DFT results

monoclinic TiZr2S3Cl3 (P21/m, monoclinic)
functional: r2SCAN+rVV10
remark: the magnetic order is undecided
largest atomic moment: 1.05 μB
magnetisation: 0.00 T
lead of parallel spins over the best other order: -30 meV per magnetic atom

rhombohedral RhAlGaFeO6 (R3, rhombohedral)
functional: r2SCAN+U
largest atomic moment: 3.93 μB
magnetisation: 0.60 T
lead of parallel spins over the best other order: 1 meV per magnetic atom

CaMn2Ge2 (I4/mmm)
functional: DFT-r2SCAN
largest atomic moment: 3.68 μB
magnetisation: 0.00 T
size of the spin polarisation at Fermi level: 0.00 %
lead of parallel spins over the best other order: -186 meV per magnetic atom
lab value: ordered moment = 2.67 μB (for Mn, 2 K, neutron powder diffraction)

monoclinic MnAlAs2O8 (C2, monoclinic)
functional: DFT-HSE06
largest atomic moment: 3.20 μB
magnetisation: 0.25 T
lead of parallel spins over the best other order: 0.0 meV per magnetic atom

tetragonal Pt7MnSb2 (I4/mmm, tetragonal)
functional: DFT-r2SCAN
remark: the magnetic order is undecided
largest atomic moment: 4.14 μB
magnetisation: 0.29 T
size of the spin polarisation at Fermi level: 11 %
lead of parallel spins over the best other order: -5 meV per magnetic atom

Y3VO6 (Ia-3)
functional: r2SCAN+U+rVV10
remark: the magnetic order is undecided
largest atomic moment: 1.61 μB
magnetisation: 0.17 T
lead of parallel spins over the best other order: 0.0 meV per magnetic atom

monoclinic VMg5O6 (C2/m, monoclinic)
functional: r2SCAN+U
largest atomic moment: 2.24 μB
magnetisation: 0.00 T
lead of parallel spins over the best other order: -4 meV per magnetic atom

monoclinic MnY2O5 (C2/m, monoclinic)
functional: DFT-PBEsol
largest atomic moment: 2.36 μB
magnetisation: 0.00 T
lead of parallel spins over the best other order: -8 meV per magnetic atom

orthorhombic PtVSi (Pnma, orthorhombic)
functional: DFT (LDA)
largest atomic moment: 0.71 μB
magnetisation: 0.00 T
size of the spin polarisation at Fermi level: 0.00 %
lead of parallel spins over the best other order: -11 meV per magnetic atom

Li2CuF4 (Fd-3m)
functional: r2SCAN+rVV10
remark: the magnetic order is undecided
largest atomic moment: 0.77 μB
magnetisation: 0.00 T
lead of parallel spins over the best other order: -1 meV per magnetic atom

tetragonal Bi3ZnTi2 (P-4m2, tetragonal)
functional: DFT-r2SCAN
largest atomic moment: 0.55 μB
magnetisation: 0.00 T
size of the spin polarisation at Fermi level: 0.00 %
lead of parallel spins over the best other order: -9 meV per magnetic atom

tetragonal VSeBr (I-4m2, tetragonal)
functional: DFT-r2SCAN
remark: the magnetic order is undecided
largest atomic moment: 1.85 μB
magnetisation: 0.00 T

rhombohedral NbBaF6 (R-3m, rhombohedral)
functional: DFT-r2SCAN
remark: the magnetic order is undecided
largest atomic moment: 0.49 μB
magnetisation: 0.06 T
lead of parallel spins over the best other order: 0.0 meV per magnetic atom

monoclinic ThGd2CaAs4 (P2/m, monoclinic)
functional: r2SCAN+rVV10
remark: the magnetic order is undecided
largest atomic moment: 7.03 μB
magnetisation: 0.78 T
size of the spin polarisation at Fermi level: 75 %
lead of parallel spins over the best other order: 1 meV per magnetic atom

orthorhombic CoFeSi (Pnma, orthorhombic)
functional: DFT-r2SCAN
largest atomic moment: 2.41 μB
magnetisation: 1.14 T
size of the spin polarisation at Fermi level: 28 %
lead of parallel spins over the best other order: 37 meV per magnetic atom

FeGeF7 (P21/c)
functional: r2SCAN+U+rVV10
largest atomic moment: 4.07 μB
magnetisation: 0.00 T
lead of parallel spins over the best other order: -91 meV per magnetic atom

Cu3FeRh4O9 (P-6m2)
functional: r2SCAN+U+rVV10
remark: the magnetic order is undecided
largest atomic moment: 3.69 μB
magnetisation: 0.10 T

hexagonal MnTi3B8 (P6/mmm, hexagonal)
functional: DFT-r2SCAN
largest atomic moment: 2.84 μB
magnetisation: 0.00 T
size of the spin polarisation at Fermi level: 0.00 %
lead of parallel spins over the best other order: -6 meV per magnetic atom

rhombohedral GeV2F12 (R-3, rhombohedral)
functional: r2SCAN+U+rVV10
remark: the magnetic order is undecided
largest atomic moment: 0.73 μB
magnetisation: 0.13 T
lead of parallel spins over the best other order: 0.0 meV per magnetic atom

orthorhombic MoNi2S5 (Pmn21, orthorhombic)
functional: r2SCAN+rVV10
remark: the magnetic order is undecided
largest atomic moment: 1.20 μB
magnetisation: 0.00 T
size of the spin polarisation at Fermi level: 0.00 %

triclinic In8AgAs7S32 (P1, triclinic)
functional: r2SCAN+rVV10
remark: the magnetic order is undecided
largest atomic moment: 0.44 μB
magnetisation: 0.02 T
lead of parallel spins over the best other order: 0.0 meV per magnetic atom

monoclinic GeRuSiO6 (P21, monoclinic)
functional: DFT-r2SCAN
largest atomic moment: 0.99 μB
magnetisation: 0.00 T

tetragonal Pt5Pd4 (I4/mmm, tetragonal)
functional: r2SCAN+rVV10
remark: the magnetic order is undecided
largest atomic moment: 0.31 μB
magnetisation: 0.19 T
size of the spin polarisation at Fermi level: 20 %
lead of parallel spins over the best other order: 1 meV per magnetic atom

orthorhombic PdSc3Si3 (Pnma, orthorhombic)
functional: DFT-r2SCAN
remark: the magnetic order is undecided
largest atomic moment: 0.06 μB
magnetisation: 0.02 T
size of the spin polarisation at Fermi level: 1 %
lead of parallel spins over the best other order: 1 meV per magnetic atom